| crystal | symmetry | system | theory | remark | result | expt. |
|---|---|---|---|---|---|---|
| HfZrRuZn | I4/mmm | - | HSE06 | - | bulk modulus 152 GPa | - |
| MoAu6Zn | P4/mmm | - | MACE-MPA-0 (machine-learned potential) | without LO-TO splitting | highest zone-center phonon frequency 144 cm-1 | - |
| Al3MoO6 | Pna21 | - | r2SCAN+U | - | density 4.47 g/cm³; energy above competing phases 53 meV/atom | - |
| Ni2SiO4 | Fd-3m | -1.6% biaxial strain parallel to (110) | SevenNet-0 (machine-learned potential) | without LO-TO splitting | highest zone-center phonon frequency 797 cm-1 | unstrained Ni2SiO4 (spinel, Fd-3m): highest zone-centre phonon = 849 cm⁻¹ (Raman) |
| non-crystalline B4H (mass density 1.748 g cm⁻³) | - | - | r2SCAN+rVV10 | a learned potential made the glass | Young's modulus 159.865 GPa; mean coordination 6.002; mean bond length 1.790 Å; formation energy 0.149 eV/atom; pressure -2.032 GPa | - |
| MgAlSb | P-3m1 | - | r2SCAN+rVV10 | - | density 3.86 g/cm³; energy above competing phases 61 meV/atom; cohesive energy 3.05 eV/atom; states at Fermi level 0.13 per eV per atom | - |
| strontium zirconate/potassium niobate (substrate: PrScO3(001)) | - | - | a dielectric-dependent hybrid + spin-orbit coupling | - | hole barrier from the first layer into the second -0.573 eV; computed first layer's gap 5.88 eV; computed second layer's gap 2.82 eV | - |
| PbVI4 | C2/m | - | r2SCAN+U+rVV10 | - | Curie temperature 7.3 K; mean field temperature 32 K; Curie Weiss temperature 32 K; magnon bandwidth 11 meV | - |
| Hf2Pd2AlSb | I-42d | - | r2SCAN | - | shear modulus 63.2 GPa; Young's modulus 164 GPa; Poisson ratio 0.30; density 9.80 g/cm³; hydrostatic bulk modulus 134 GPa; universal anisotropy index 0.19 | - |
| LaAg2BiS4 | P2/m | electrons in the conduction band | r2SCAN + spin-orbit coupling | The undoped crystal's own electrons and holes change the coefficient by 10 μV/K or more up to 10¹⁹ per cm³ at 900 K, and the second set's often at heavier doping and lower temperature too. Those values hang on the gap, and on giving electrons and holes the same relaxation time. r2SCAN usually makes a gap too narrow. HSE06 gives these bands a gap of 1.05 eV | highest power factor over relaxation time (with a coefficient of at least 100 microvolt per K, 300 K) 8.4 ×10¹⁰ W/(m K² s) | - |
| AgAsO3 | R-3 | - | GW (G₀W₀@r2SCAN) | - | computed smallest direct gap 2.293 eV | - |
| K2PdSe2 | Cmc21 | - | PET-OMat-S (machine-learned potential) | - | lowest optical phonon at the zone centre (negative if imaginary) 17.55 cm⁻¹ | - |
| Ba2TiS4 | P21/m | F on S's site, site 4f at -0.01 0.01 0.72 | r2SCAN+rVV10 with HSE06 band edges | further charges may be stable | zero phonon line (hole capture at charge 0) 2.25 eV; relaxation energy (hole capture at charge 0) 0.63 eV; mean phonon energy (hole capture at charge 0) 36 meV; lower bound on the Huang Rhys factor (hole capture at charge 0) 17.5; classical barrier to nonradiative capture (hole capture at charge 0) 1.04 eV; emission peak if radiative (hole capture at charge 0) 1.62 eV | - |
| non-crystalline C7H3 (mass density 1.728 g cm⁻³) | - | - | r2SCAN+rVV10 | a learned potential made the glass | Young's modulus 109 GPa; mean coordination 3.15; mean bond length 1.434 Å; formation energy 0.261 eV/atom; pressure 1.1 GPa | - |
| Au7GeBi2 | P-4m2 | - | r2SCAN | - | interband ε2 (3 eV) 13; interband ε2 (5 eV) 5.7 | - |
| MgNiSi | Pnma | - | r2SCAN | - | formation energy -0.43 eV/atom | - |
| Hf3Rh2Al3 | P-62m | - | r2SCAN | - | reflectance (450 nm) 55 %; reflectance (550 nm) 59 %; reflectance (633 nm) 59 %; reflectance (650 nm) 59 % | - |
| LaRuSi3 (112) surface | I4mm | - | r2SCAN | - | surface energy 1.37 J/m2 | - |
| TaMo5 (001) surface | C2/m | top layer Mo, then Ta | r2SCAN | - | work function 3.92 eV | - |
| ZrTa3Al2 | Fmm2 | - | PBEsol | - | volume 17.6 Å³/atom | - |
| ordered GaAs0.2Sb0.8 | I-4 | - | r2SCANh | - | computed smallest direct gap 0.861 eV | GaAs0.2Sb0.8 (alloy, F-43m): band gap = 0.68 eV (polycrystal, 300 K, optical) |
| AuPu(PO4)2 | C2/m | - | r2SCAN | - | sizes of spin moments (with spin-orbit coupling, Au) 0.26 μB; sizes of spin moments (with spin-orbit coupling, Pu) 3.32 μB; net spin moment (with spin-orbit coupling) 2.91 μB per formula unit | - |
| antiperovskite Mn3SnN | Pm-3m | - | r2SCAN | - | bulk modulus 90 GPa | - |
| Mo2Co3Si | P63/mmc | - | r2SCAN | - | unscreened plasma energy of free electrons 2.82 eV; lowest plasmon 23.73 eV; sunlight absorbed by an opaque piece 37 %; daylight through a 10 nm film 12 %; mean interband ε2 from 800 to 2500 nm 53 | - |